First-principles data

tenorite (CuO) was studied in LAK, where its Cu spin moment equals 0.64 Bohr magnetons. Experiment gives it an ordered moment of 0.68 μB (monoclinic tenorite, AF1 collinear AFM phase, for Cu, neutron diffraction).